compound  space group  case  theory  remark  result  observed
Rb4Ce3ThS8  R-3m  -  r2SCAN+rVV10  -  per-atom electron population of the occupied Th(5f) states 0.6; occupied Th 5f band center relative to the Fermi level -3.76 eV; per-atom electron population of the occupied S(3p) states 4.8; occupied S 3p band center relative to the Fermi level -4.14 eV  -
LiBaSb  P63/mmc  -  r2SCAN+rVV10  -  average on-site force constant of Li 37 N/m; average on-site force constant of Ba 54 N/m; average on-site force constant of Sb 66 N/m  -
RuSbTe  Pmn21, #31  -  r2SCAN  -  Ru-site V_zz 7.65 ×10²¹ V/m²; η_Q(Ru) 0.65; magnitude of C_Q(Ru) 85.1 MHz; position of the highest-frequency peak in the ruthenium NQR spectrum 23.9 MHz; Sb-site V_zz -29.5 ×10²¹ V/m²; η_Q(Sb) 0.72  -
Sc4SiSb  C2/c  -  r2SCAN  -  minimum Sc–Si interatomic distance 2.77 Å; minimum Sc–Sb interatomic distance 2.99 Å  -
WO3 (001) surface  P21/c, #14  outermost layer O, subsurface WO2, from the bulk band edges  r2SCAN  -  surface electron affinity (EA) 6.1 eV  -
RhZnSb  F-43m, #216  -  r2SCAN  -  net magnetic moment μ 0.0 μB/atom  -
SnVO2  C2/m, #12  neutral Va_O, at the O-rich extreme  r2SCAN+U  -  ΔE_f without atomic relaxation 5.37 eV; change in net magnetic moment 0.1 μB  -
Zn4Se3S  I-42m  -  HSE06  -  computed smallest direct gap 2.67 eV; computed band gap with SOC 2.55 eV  -
ScAsTe  Pnma, #62  -  r2SCAN+D4  -  net magnetic moment μ 0.0 μB/atom  -
InGaAs2(001)–TiZn2 interface  -  -  r2SCAN  -  specific interface energy γ_i 0.43 J/m²  -
K2RhCl2F4  I4/mmm, #139  -  r2SCAN  -  density of states effective mass for electrons 8.7 m_e; conduction band effective density of states N_c at 300 K 6.4e+20 cm^-3; energy separation to the next conduction band of the same spin 1.88 eV; opposite-spin CB edge relative to the overall CB minimum 1.44 eV; hole effective mass 3.0 m_e; hole DOS effective mass 4.3 m_e  -
BaSm2ZnO5  Pnma, #62  -  r2SCAN  -  V/N 15 Å3/atom  volume 14.64 Å³/atom (diffraction)
La4In3  R-3, #148  -  r2SCAN  -  stiffness coefficient c11 72.9 GPa; stiffness coefficient c12 31.9 GPa; stiffness coefficient c13 22.3 GPa; stiffness coefficient c33 75.5 GPa; stiffness coefficient c44 13.9 GPa; stiffness coefficient c14 -3.5 GPa  -
Cs2ZnGe3Se8  P212121, #19  -  MS2  -  enthalpy of formation -0.7 eV atom⁻¹  -
Fe2PdPt8  C2/m, #12  -  r2SCAN  -  Bader volume averaged over Fe sites 9.4 Å³; Bader volume averaged over Pd sites 14.0 Å³; Bader volume averaged over Pt sites 16.3 Å³  -
DyNiSn  P-62m, #189  -  r2SCAN  -  imaginary part of the interband dielectric function at 3 eV 19; imaginary part of the interband dielectric function at 5 eV 8.9  -
TiNi15Sn4  P4/mmm  -  r2SCAN  -  shortest Ni–Ni distance 2.51 Å; minimum Ti–Ni interatomic distance 2.51 Å; minimum Ni–Sn interatomic distance 2.60 Å  -
CaYGa  Cmcm, #63  -  r2SCAN  -  3d-projected local density of states at the Fermi level per eV per calcium atom 0.52; 4d-projected local density of states at the Fermi level per eV per yttrium atom 0.91; 4s-projected local density of states at the Fermi level per eV per gallium atom 0.014; 4p-projected local density of states at the Fermi level per eV per gallium atom 0.25  -
C11H11FN2OS  P-1, #2  -  r2SCAN+rVV10  -  enthalpy of formation -0.2 eV atom⁻¹  -
PbInBr2Cl  Cmcm  -  HSE06  -  computed smallest direct gap 2.80 eV; computed band gap with SOC 2.32 eV; computed lowest direct bandgap including spin-orbit interaction 2.32 eV  -
C20H18N2O8  P-1  -  r2SCAN+rVV10 shifted to the HSE06 gap  -  computed absorption edge offset above E_g 0.14 eV; direct absorption edge (α = 10 μm⁻¹) 3.36 eV; direct contribution to the absorption coefficient at 589 nm 0.00 per μm; η_max of an ideal 0.5 μm thick solar cell (direct transitions only) 1.8 %  -
YZrCu2  P4/mmm, #123  -  r2SCAN  -  elastic shear modulus 36.6 GPa; elastic modulus 97.3 GPa; negative ratio of transverse to axial strain 0.33; density 6.71 g cm⁻³; K 94.4 GPa; universal elastic anisotropy index 0.27  -
VAg2  P6/mmm  -  SevenNet-0 (machine-learned potential)  not the ground state  minimum optical phonon frequency ω_min at the Γ point (imaginary modes negative) -66.81 cm-1  -
Ag2Al2GeO6  C2/m  -  r2SCAN shifted to the HSE06 gap  -  index of refraction at 589 nm for light polarized perpendicular to the ab-plane 1.96; real part of the refractive index for E ∥ b at 589 nm 1.96; index of refraction along a at a wavelength of 589 nm 1.97  -